DFT results

r2SCAN+rVV10 run on Cs₃Sc₂US₆ [C2/m, monoclinic] finished: volume = 27.1 Å³/atom
SevenNet-l3i5+D3(BJ) (machine-learned potential) run on CO2 [P42/mnm] finished: volume = 14.3 Å³/atom [experiment: CO2 (Pa-3): volume = 14.82 Å³/atom (150 K, diffraction)]